{"compound": "SrAg2GeTe4", "space_group": "No. 23", "method": "r²SCAN+rVV10", "remark": "metallic, and in good metals electrons carry most of the heat", "Pugh's ratio B/G": 2.69, "longitudinal wave speed cL [km s⁻¹]": 2.90, "sound velocity vT (shear mode) [km s⁻¹]": 1.44, "mean sound velocity vm [km s⁻¹]": 1.62, "Debye temperature TD [K]": 154, "minimal lattice thermal conductivity (k_min) [W/m·K]": 0.33}
{"compound": "LaCoSi", "space_group": "No. 109", "system": "lattice parameters set to LaPdSi values", "method": "r²SCAN", "DOS near EF (about ±0.2 eV) [states/eV per atom]": 1.024}
{"compound": "α-FeMoO4", "space_group": "No. 12", "method": "r²SCAN+U", "E_hull [meV atom⁻¹]": 23, "calculated density [g/cm3]": 4.62, "lab value": "density = 4.368 g/cm³ (β (MnMoO4 type, monoclinic), X-ray density)"}
{"compound": "MoNi2Si3", "space_group": "No. 160", "method": "MS-B86bl", "atomic volume [Å^3/atom]": 14}
{"compound": "ScCo2 (111) surface", "space_group": "No. 227", "system": "Co-terminated, with Sc beneath and, on the other side, Sc-terminated, with 3 Co beneath", "method": "r²SCAN", "mean E_surf [J/m²]": 2.05, "mean tensile surface stress τ (in-plane average) [N/m]": 2.5}
{"compound": "C15 HoRh2", "method": "r²SCAN", "atomic volume [Å^3/atom]": 17, "lab value": "volume = 17.06 Å³/atom (diffraction)"}
{"compound": "Ti3Ni2Cu3", "space_group": "No. 189", "method": "r²SCAN", "main component Vzz of the EFG tensor at Ti [×10²¹ V/m²]": 2.83, "electric field gradient asymmetry η at the titanium nucleus": 0.97, "modulus of the titanium nuclear quadrupole coupling e²Qq/h [MHz]": 16.9, "highest zero-field quadrupole resonance frequency of the Ti nuclei [MHz]": 3.26, "main component Vzz of the EFG tensor at Ni [×10²¹ V/m²]": 5.02, "electric field gradient asymmetry η at the nickel nucleus": 0.00}
{"compound": "La2ScAlO6", "space_group": "No. 14", "system": "O vacancy, 4e site (0.19, 0.01, 0.26)", "method": "HSE", "trap level Et − Ev (+2/+1) [eV]": 3.24, "trap depth Ec − Et (+2/+1) [eV]": 2.66, "trap level Et − Ev (+1/0) [eV]": 4.07, "trap depth Ec − Et (+1/0) [eV]": 1.83, "trap level Et − Ev (0/-1) [eV]": 5.64, "trap depth Ec − Et (0/-1) [eV]": 0.27}
{"compound": "Ba2Mg2Sb3", "space_group": "No. 12", "system": "holes", "method": "HSE06+SOC", "Seebeck coefficient (1e+18 cm⁻³ doping, 300 K) [uV/K]": 497, "Seebeck coefficient (1e+19 cm⁻³ doping, 300 K) [uV/K]": 299, "Seebeck coefficient (1e+20 cm⁻³ doping, 300 K) [uV/K]": 109}
{"compound": "FeZnGe", "space_group": "No. 47", "method": "r²SCAN", "lightness in the CIE L*a*b* color space": 78, "CIELAB red-green coordinate a*": -2, "yellowness (b*)": -4, "CIELAB chroma C*": 5}
{"compound": "La4Ga2Ge5", "space_group": "No. 10", "method": "r²SCAN", "main component Vzz of the EFG tensor at Ga [×10²¹ V/m²]": 3.03, "electric field gradient asymmetry η at the gallium nucleus": 0.52, "modulus of the gallium nuclear quadrupole coupling e²Qq/h [MHz]": 12.5, "highest zero-field quadrupole resonance frequency of the Ga nuclei [MHz]": 6.54}
{"compound": "ordered AuInS1.5Se0.5", "space_group": "No. 5", "method": "PET-MAD-S 1.6 (machine-learned potential)", "min. optical phonon freq. at Γ (imag. as negative) [cm⁻¹]": 51.15}
{"compound": "Ag4Al3", "space_group": "No. 12", "method": "r²SCAN", "lightness in the CIE L*a*b* color space": 88, "CIELAB red-green coordinate a*": 1, "yellowness (b*)": 2, "CIELAB chroma C*": 2}
{"compound": "C5H4O3", "space_group": "No. 19", "method": "r²SCAN+rVV10", "electron effective mass [mₑ]": 4.70}
{"compound": "KBi3O4I2", "space_group": "No. 38", "method": "r²SCAN", "3p orbital population per K atom (occupied states)": 6.0, "band center ε_3p − E_VBM of occupied K states [eV]": -12.02, "6s orbital population per Bi atom (occupied states)": 1.7, "band center ε_6s − E_VBM of occupied Bi states [eV]": -8.82, "6p orbital population per Bi atom (occupied states)": 1.5, "band center ε_6p − E_VBM of occupied Bi states [eV]": -3.54}
{"compound": "HfP2O6F2", "space_group": "P-3m1", "system": "electrons", "method": "r²SCAN+SOC", "Seebeck coefficient (1e+18 cm⁻³ doping, 300 K) [uV/K]": -558, "Seebeck coefficient (1e+19 cm⁻³ doping, 300 K) [uV/K]": -362, "Seebeck coefficient (1e+20 cm⁻³ doping, 300 K) [uV/K]": -178, "Seebeck coefficient (1e+21 cm⁻³ doping, 300 K) [uV/K]": -36}
{"compound": "monolayer Sb2Te3 on PtTe", "method": "r²SCAN+rVV10 with HSE06 band edges", "remark": "this method failed a lab check: a barrier's change between two contacts, against spectra", "Ec − EF at the interface [eV]": 0.254, "EF − Ev at the interface [eV]": 0.480}
{"compound": "pyrochlore La2Hf2O7", "space_group": "Fd-3m", "system": "Zr on La's site", "method": "r²SCAN with HSE06 band edges", "trap level Et − Ev (+1/0) [eV]": 4.86, "trap depth Ec − Et (+1/0) [eV]": 1.13, "trap level Et − Ev (-2/-3) [eV]": 5.36, "trap depth Ec − Et (-2/-3) [eV]": 0.62}
{"compound": "1L germanium selenide/palladium(111) interface", "method": "r²SCAN+rVV10", "remark": "the sheet didn't stay whole", "Wad (unrelaxed) [J/m²]": 2.33, "work function Φ of the contact [eV]": 5.32, "sheet-induced vacuum level shift [eV]": -1.02}
{"compound": "C18H15ClN2O2", "space_group": "No. 2", "method": "r²SCAN+rVV10", "2p orbital population per C atom (occupied states)": 2.7, "band center ε_2p − E_VBM of occupied C states [eV]": -4.98, "1s orbital population per H atom (occupied states)": 0.7, "band center ε_1s − E_VBM of occupied H states [eV]": -5.70, "2p orbital population per O atom (occupied states)": 4.7, "band center ε_2p − E_VBM of occupied O states [eV]": -3.13}
{"compound": "beta-Ag8SnSe6", "method": "r²SCAN", "E_hull [meV atom⁻¹]": 0.0, "cohesive energy [eV/atom]": 2.97, "calculated density [g/cm3]": 6.94, "formation energy per atom including spin-orbit coupling [eV/atom]": -0.208, "lab value": "density = 7.12 g/cm³ (theoretical density from X-ray cell), formation enthalpy = -320.4 kJ/mol (EMF with Ag4RbI5 solid electrolyte)"}
{"compound": "ZrTiGe2O8", "space_group": "P2", "system": "neutral Ge vacancy (site 2 of 2), 24-atom cell", "method": "r²SCAN", "total spin moment per cell [Bohr magnetons]": 4, "max. atomic spin moment ms [Bohr magnetons]": 0.719}
{"compound": "Ba6Lu3Cu4InO10Se4 (11-1) surface", "space_group": "No. 8", "method": "r²SCAN", "surface formation energy [J/m²]": 0.8}
{"compound": "Mg2ZrS4", "space_group": "P4122", "method": "r²SCAN", "E_hull [meV atom⁻¹]": 22, "cohesive energy [eV/atom]": 4.69, "calculated density [g/cm3]": 2.93}